Computed values

[HSE06 + spin-orbit coupling] GaAs₁₋ₓPₓ (x = 0.25)–AlAs heterointerface, pseudomorphic on GaAs(110): barrier height for electrons going from GaAs₀.₇₅P₀.₂₅ to AlAs = 0.008 eV, barrier height for holes going from GaAs₀.₇₅P₀.₂₅ to AlAs = 0.493 eV, computed Eg(GaAs₀.₇₅P₀.₂₅) = 1.468 eV, computed Eg(AlAs) = 1.969 eV
[HSE03] trigonal Hf₃GeSn₂ [P3m1, #156]: computed band gap Eg = 0.00 eV
[r2SCAN] orthorhombic Sr₄Pt₃Au [Pmm2, #25]: ħω_p (intraband, unscreened) = 3.34 eV, lowest of the three principal unscreened plasma energies = 2.42 eV, energy of the lowest-lying plasmon = 6.89 eV, total solar absorptance of an opaque surface = 56 %, T_vis of a 10 nm film = 32 %, spectral width of the indefinite-permittivity range = 0.00 eV
[HSE06] wurtzite GaN [P6₃mc, #186], Be(Ga) center: net spin magnetic moment ms at defect charge 0 = 1 Bohr magnetons, net spin magnetic moment ms at defect charge -1 = 0 Bohr magnetons
[SevenNet-0 (machine-learned potential)] rhombohedral Zn₃TlInSe₆ [R3, #146]: volume = 27.0 Å^3/atom
[LAK] cubic KTaO₃, -1.2% uniaxial strain parallel to [001]: volume = 12.8 Å^3/atom; vs measured: unstrained KTaO3 (Pm-3m): volume 12.69 Å³/atom (298 K, diffraction)
[r2SCAN] tetragonal Sr₂Ir₄Ge₃Sb [P-4m2, #115], 121Sb Mössbauer parameters: isomer shift (IS) at the Sb site relative to InSb = 2.01 mm/s, Sb quadrupole coupling constant = 6.12 mm/s, principal EFG component Vzz at the Sb site = -13.9 ×10²¹ V/m², EFG asymmetry (Sb) = 0.00
[HSE06] sapphire (Al₂O₃), Cl(O) center: net spin magnetic moment ms at defect charge +1 = 0 Bohr magnetons
[r²SCAN+rVV10 with HSE06 band edges] monoclinic Mg(NH₃)₂Cl₂ [C2/m, #12], V(Cl) center (remark: The perfect crystal gains by a distortion that a defect or a carrier set off in another calculation, so it is probably unstable at 0 K, and these numbers are for the undistorted form): emission FWHM at 300 K for hole capture in charge state 0 = 0.68 eV
[r²SCAN+rVV10] rhombohedral LiSc₃Cl₈ [R-3m, #166]: bulk modulus = 23 GPa
[r²SCAN+rVV10 with HSE06 band edges] rhombohedral HgCdTeSe [R3m, #160], Te(Se) center, defect formation energy minimized over growth conditions (remark: Its formation energy is below zero at every Fermi level, so either the crystal takes up this defect in bulk, or a competing phase that would limit it isn't listed): formation energy at the VBM for charge state 0 = -0.22 eV
[PBEsol] monoclinic WCo₄Rh₄ [Cm, #8], -1% biaxial strain parallel to (100): unit-cell edge length a = 11.05 Å, b-axis lattice constant = 3.596 Å, cell parameter along the c axis = 7.728 Å, density = 12.56 g cm⁻³, ⟨dNN⟩ = 2.532 Å, shortest Rh nearest-neighbour distance = 2.501 Å
[r2SCAN] Y4Zn3In [Im-3m]: bulk modulus = 65 GPa
[r2SCAN] hexagonal MgAu₂Zn [P6₃/mmc, #194]: ε2 at 3 eV excluding the intraband (Drude) term = 7.5, ε2 at 5 eV excluding the intraband (Drude) term = 4.1
[PET-OMat-S (machine-learned potential)] tetragonal CaTaIr [P4/nmm, #129]: volume = 23.7 Å^3/atom
[r2SCAN] trigonal CsAcMo₂O₈ [P-3m1, #164]: computed band gap Eg = 4.74 eV
[r²SCAN+rVV10 and r²SCAN] hexagonal CaAgSb [P6₃mc, #186]: position of the strongest infrared absorption band = 173 cm^-1, IIR of the strongest band = 376 km/mol, total intensity of the IR-active modes = 584 km/mol, highest infrared-active longitudinal optical mode frequency = 199 cm^-1
[r²SCAN shifted to the HSE06 gap] monoclinic Eu₃V₂O₈ [C2, #5]: computed absorption onset relative to the band gap = 0.01 eV, threshold energy for direct absorption of 10 per micrometer = 1.46 eV, direct-transition absorption coefficient α(589 nm) = 55 per μm, ideal solar cell efficiency for a 0.5 μm thick absorber with direct absorption only = 29.4 %
[r2SCAN] substitutional C on the As site at the TiN(001)/In₀.₅Ga₀.₅As(001) interface, sheet concentration of 1.44×10¹⁴ atoms/cm² (remark: the reference site may not be converged; an idealized interface; this method failed its lab check on Si and Ge): segregation energy E_seg from the In₀.₅Ga₀.₅As interior = -0.64 eV
[LDA] HfZr2S4Se2 [P-3m1], neutral Zr-on-Hf antisite, 63-atom cell, from the pure elements (remark: doubtful: it includes the strain energy of another functional's geometry): defect formation energy = 0.01 eV
[r2SCAN] tetragonal Mg₂RuAl [P4mm, #99]: Re εr at 633 nm wavelength = -0.93, Im(ε) at 633 nm = 23
[r2SCAN] orthorhombic SrPbHf₂O₆ [Pmma, #51], Pmma-ordered, unlike-pair fraction 67%: E_form = -3.30 eV/atom
[r2SCAN] monoclinic La₂AgSi [P2₁/m, #11]: principal EFG component Vzz at the Ag site = 17.6 ×10²¹ V/m², EFG asymmetry (Ag) = 0.14, principal EFG component Vzz at the Si site = -0.94 ×10²¹ V/m², EFG asymmetry (Si) = 0.45
[vdW-DF-C09] orthorhombic NbW₃S₄Se₄ [Imm2, #44], under uniaxial strain of +3% in the [001] direction, other dimensions fixed: DOS within ~0.4 eV of EF = 0.307 states/eV per atom